SevenNet-0 (machine-learned potential) gives CoRh4 intermetallic (I4/m, No. 87) (with the lattice vectors of IrRh4) a compression modulus of 198 GPa.
PBEsol predicts that Sn2GeSi (P21/m) has a compression modulus of 56 GPa.
r2SCAN+U gives magnesium niobium oxide (Mg3Nb6O11) (P-3m1, No. 164) a compression modulus of 197 GPa.
optB88-vdW gives HfZrSe2Te2 (P-3m1) a compression modulus of 31 GPa.
r2SCAN+U gives Mn5VO8 (P-1) a compression modulus of 124 GPa.
r2SCAN+rVV10 gives TlCdI3 (Pnma) a compression modulus of 23 GPa.
r2SCAN gives SrAu3Al4 intermetallic (P4/mmm, No. 123) a compression modulus of 90 GPa.
r2SCAN predicts that Ag2HgSiSe2S2 (Fmm2, No. 42) has a compression modulus of 56 GPa.
HSE06 gives NiIn2SnBi intermetallic (P3m1, No. 156) a compression modulus of 54 GPa.
r2SCAN predicts that YbBi2O4Br (P4/mmm) has a compression modulus of 76 GPa.
r2SCAN+rVV10 gives yttrium indium selenide (YInSe3) (R3m, No. 160) a compression modulus of 37 GPa.
r2SCAN+rVV10 gives SiC6P2H18Cl4 (P21/c) a compression modulus of 12 GPa.
r2SCAN gives alpha-NaAlO2 (R-3m, No. 166) a compression modulus of 150 GPa.
r2SCAN predicts that Ca8Mg intermetallic (I4/mmm, No. 139) has a compression modulus of 19 GPa.
r2SCAN gives platinum indium antimonide (Pt2InSb) (P-6m2, No. 187) a compression modulus of 141 GPa.
r2SCAN gives Ta8Ni intermetallic (I4/mmm, No. 139) a compression modulus of 204 GPa.
HSE12s gives Ti5Ta intermetallic (P-62m, No. 189) a compression modulus of 143 GPa.
r2SCAN predicts that LaPt4Cu intermetallic (P-6m2, No. 187) has a compression modulus of 179 GPa.
r2SCAN+rVV10 predicts that silver aluminum telluride (AgAl5Te8) (P-42m, No. 111) has a compression modulus of 35 GPa.
HSEsol gives hcp Tc (P63/mmc) a compression modulus of 361 GPa. As measured, it has a bulk modulus of 278 GPa (hcp, polycrystal, 298 K).
r2SCAN+rVV10 gives Pr2O2S (I4/mmm) a compression modulus of 84 GPa.
r2SCAN gives TaCo2Al intermetallic (P4/mmm, No. 123) a compression modulus of 218 GPa.
r2SCAN predicts that PdPtAu6 intermetallic (P4/mmm, No. 123) has a compression modulus of 169 GPa.
r2SCAN+rVV10 gives titanium telluride (TiTe2) (P63mc, No. 186) a compression modulus of 29 GPa. Experiment gives TiTe2 (1T, CdI2-type trigonal, P-3m1) a bulk modulus of 28.6 GPa (powder, high-pressure synchrotron XRD).
r2SCAN predicts that tungsten oxide (WO3) (P63cm, No. 185) has a compression modulus of 124 GPa. In the lab, WO3 (P21/c) shows a bulk modulus of 27 GPa.
PBE0, Reuss's bound, as under hydrostatic pressure predicts that palladium chromium oxide (PdCrO2) (R-3m, No. 166) has a compression modulus of 182 GPa.
r2SCAN gives Sr2SnO4 (P42/ncm) a compression modulus of 123 GPa. When Sr2SnO4 (I4/mmm) is measured, the bulk modulus is 122 GPa (powder, synchrotron XRD in a diamond anvil cell).
r2SCAN predicts that zirconium indium nitride (Zr4InN2) (Cmcm, No. 63) has a compression modulus of 163 GPa.
r2SCAN gives Lu2Ta3ReRu8OsSn5 (P1, No. 1) a compression modulus of 219 GPa.
r2SCAN+U predicts that gadolinium copper oxide (Gd3CuO6) (P-1, No. 2) has a compression modulus of 137 GPa.
r2SCAN+rVV10 gives La2YSb2 (P4/mbm) a compression modulus of 61 GPa.
PBEsol predicts that V6NbMo (Amm2) has a compression modulus of 203 GPa.